DFT results

With r2SCAN+rVV10, we obtain for Ta2WTe4Se2 (space group #156) a plasma frequency of 1.81 eV, an rms electron group velocity at EF of 3.42 ×10⁵ m/s, a ρλ of 56.8 ×10⁻¹⁶ Ω m², a lowest free-carrier plasma energy of 0.17 eV, a largest intraband plasma frequency of 2.21 eV and a ρ × λ (best axis) of 38.3 ×10⁻¹⁶ Ω m².
With MS0, we obtain for Na2BrI (space group #166) a volume per atom of 29.6 Å³/atom.
With DFT-HSE06, we obtain for LuCmSe3 (space group #63) a calculated bandgap energy of 1.16 eV.
Calculations on Cs3TlTh2Te6 (space group #12) with r2SCAN+rVV10 yield a nearest-neighbour Th–Te distance of 2.97 Å, a nearest-neighbour Tl–Te distance of 3.41 Å and a nearest-neighbour Cs–Te distance of 3.69 Å.
Calculations on Y6PdAg5 (space group #65) with DFT-r2SCAN yield an Im ε_inter at ħω = 3 eV of 5.0 and an Im ε_inter at ħω = 5 eV of 6.4.
With DFT-r2SCAN, we obtain for MgInSiN3 (space group #102) a density ρ of 4.59 g/cm3, a decomposition energy (negative if stable) of 90 meV per atom and a cohesive energy of 4.71 eV per atom.
With DFT-HSE06, we obtain for Sr2MgNpO6 (space group #14) a calculated minimum direct band gap of 4.27 eV.
Calculations on SrCaZnSbAs (space group #36) with r2SCAN+rVV10 shifted to the HSE06 gap yield a calculated absorption threshold measured from the band-gap energy of 0.27 eV, a direct absorption onset at α = 10 μm⁻¹ of 2.30 eV, a linear absorption coefficient (direct transitions, 589 nm) of 7.4 per μm and a photovoltaic efficiency limit of a 0.5 μm film from direct optical transitions of 24.1 %.
Calculations on NbPd2Se3 (space group #11) with r2SCAN+rVV10 yield a worst-axis resistivity scaling figure of merit ρ0 × λ of 89.3 ×10⁻¹⁶ Ω m².
With PET-OMat-S (machine-learned potential), we obtain for GaAl2AsBi2 (space group #156) a lowest zone-center optical phonon frequency (negative if imaginary) of 23.03 cm⁻¹, an average κL at 300 K of 4.737 W/(m·K), an in-plane (⊥ c) lattice thermal conductivity at 300 K of 5.470 W/(m·K), a c-axis κ_lat at 300 K of 3.271 W/(m·K) and a lattice thermal conductivity (κxx + κyy + κzz)/3 at 300 K with one isotope per element of 4.747 W/(m·K).
Calculations on a La2Zr2O7 (110)/RbLaO2 (10-14) junction with r2SCAN+rVV10 yield a work of separation per unit area of 1.02 J m-2, a closest atomic contact across the interface of 2.04 Å and an interfacial dipole energy of 1.33 eV.
Calculations on Ba5Bi2O2 (space group #123) with r2SCAN + spin-orbit coupling (remark: The undoped crystal's own electrons and holes change the coefficient by 10 μV/K or more up to 10¹⁸ per cm³ at 300 K, up to 10¹⁹ at 600 K and up to 10¹⁹ at 900 K, and the second set's often at heavier doping and lower temperature too. Those values hang on the gap, and on giving electrons and holes the same relaxation time. r2SCAN usually makes a gap too narrow. HSE06 gives these bands a gap of 0.16 eV) yield an intrinsic electrical conductivity in the a direction divided by the relaxation time at 300 K of 0.31 ×10¹⁸ per Ω m s, an intrinsic electrical conductivity in the a direction divided by the relaxation time at 900 K of 2.1 ×10¹⁸ per Ω m s, a c-axis electrical conductivity per relaxation time σ/τ of the undoped material at 300 K of 0.40 ×10¹⁸ per Ω m s, a c-axis electrical conductivity per relaxation time σ/τ of the undoped material at 600 K of 1.5 ×10¹⁸ per Ω m s and a c-axis electrical conductivity per relaxation time σ/τ of the undoped material at 900 K of 3.1 ×10¹⁸ per Ω m s.
With DFT-HSE06, we obtain for vacancy-mediated carbon diffusion on the oxygen sublattice in wurtzite BeO (q=0) a migration barrier in the (0 0 1) plane of 2.96 eV and a maximum saddle-point energy of jumps in which the solute moves of 1.44 eV.
Calculations on Na2CeNiF8 (space group #2) with r2SCAN+U yield a hole effective mass at 3° from [1−10] of 3.3 mₑ, a hole effective mass at 4° from the c axis of 23 mₑ and a hole effective mass at 24° from [110] of 32 mₑ.
With DFT-HSE06, we obtain for Mg3ZnSe4 (space group #215) a calculated bandgap energy of 3.25 eV.
With DFT-r2SCAN, we obtain for EuZnH4 (space group #62) an avg. Bader charge (Eu) of 1.51 e, an avg. Bader charge (Zn) of 0.61 e and an avg. Bader charge (H) of -0.53 e.
With DFT-PBEsol, we obtain for La2CoSn (space group Pnma) a net magnetic moment μ of 0.14 μB/atom.
Calculations on ReO3-type UO3 with DFT-r2SCAN yield a volume per atom of 17.7 Å³/atom. Experimentally, UO3 (Pm-3m) has a volume of 18.06 Å³/atom (diffraction).
Calculations on Ca2CoPtO6 (space group #2) with r2SCAN+U yield an elastic tensor component C45 of 8.5 GPa, an elastic tensor component C46 of 7.8 GPa and an elastic tensor component C56 of -2.4 GPa.
With a dielectric-dependent hybrid + spin-orbit coupling, we obtain for the interface of β-(Al0.25Ga0.75)2O3 with β-(Al0.625Ga0.375)2O3 grown on β-Ga2O3(010) a CBO (β-(Al0.625Ga0.375)2O3 relative to β-(Al0.25Ga0.75)2O3) of 0.795 eV, a calculated energy gap of β-(Al0.25Ga0.75)2O3 of 5.44 eV and a calculated energy gap of β-(Al0.625Ga0.375)2O3 of 6.37 eV.
Calculations on Zn2TeSe (space group #115) with r2SCAN and r2SCAN+rVV10 yield a static dielectric constant κ of 10.0.
With r2SCAN+U, we obtain for YFe2O4 (space group #2) a nearest-neighbour Fe–O distance of 1.95 Å and a nearest-neighbour Y–O distance of 2.24 Å.
Calculations on VSnSb (space group #69) with DFT-r2SCAN yield a plasma frequency of 2.51 eV, an rms electron group velocity at EF of 3.77 ×10⁵ m/s, a ρλ of 32.0 ×10⁻¹⁶ Ω m², a lowest free-carrier plasma energy of 2.09 eV, a largest intraband plasma frequency of 2.80 eV and a ρ × λ (best axis) of 26.9 ×10⁻¹⁶ Ω m².
Calculations on hexagonal CoO with DFT-r2SCAN yield a volume per atom of 11.5 Å³/atom. When CoO (Fm-3m) is measured, the volume is 9.65 Å³/atom (diffraction).